formula	space group	case	experiment	theory	calculated band gap [eV]
RaSrSTe	R3m	under uniaxial strain of +1% in the [0001] direction	-	B3LYP	2.98
Ba2Ag2S2Se	C2/m	+3% biaxial strain in (001), no Poisson relaxation	-	r²SCAN	1.39
Hg3(AsO4)Br	P2_13	-	-	HSE	3.01
Ti4CuZn intermetallic	P4/mmm	-	-	r²SCAN	0.00
KEuGeS4	P21	-	band gap 1.71 eV	HSEsol	0.97
Na4CuMo3O12 (sodium copper molybdenum oxide)	P-1	-	-	r²SCAN	1.57
Y2Zr5O12S	P2_1/m	-	-	HSE	4.56
C20H14MnO10	P-1	-	-	PBEsol+DMFT	2.35
CoPt15Se16 (cobalt platinum selenide)	Fmmm	-	-	r2SCANh	0.69
Cs2ScW3O12 (cesium scandium tungsten oxide)	R-3m	-	-	r²SCAN	0.00
Cs3K2AgSb2 (cesium potassium silver antimonide)	R-3m	-3.6% equibiaxial strain in (10-10)	-	GGA-PBEsol	1.23
Ti2TaNbCu2Al10	I4/mmm	-	-	HISS	0.00